HSE06 hybrid DFT run on palladium ditelluride (PdTe2) (space group P-3m1), uniaxially strained by +2% along [11-20] finished: V/N = 25 Å³/atom; vs expt.: unstrained PdTe2 (P-3m1): volume = 23.90 Å³/atom (113 K, diffraction)
DFT (PBEsol) run on V2W (space group C2/m) finished: V/N = 14 Å³/atom
HSE06 hybrid DFT run on AuPd3Y2 (space group P4mm), uniaxially strained by +1% along [100] finished: V/N = 20 Å³/atom
r2SCAN meta-GGA run on D1a Ni4W finished: V/N = 11 Å³/atom; vs expt.: volume = 11.67 Å³/atom (diffraction)
vdW-DF-cx run on BeSb2Sn (space group I-42d) finished: V/N = 28 Å³/atom
r2SCAN meta-GGA run on Ag2ZnSiS4 (space group Pc), +1% uniaxial strain along [001] finished: V/N = 21 Å³/atom
r2SCAN meta-GGA run on Y2Cu2In (space group P4/mbm) finished: V/N = 21 Å³/atom
r2SCAN meta-GGA run on Pt3TiZn2 (space group P-3m1) finished: V/N = 15 Å³/atom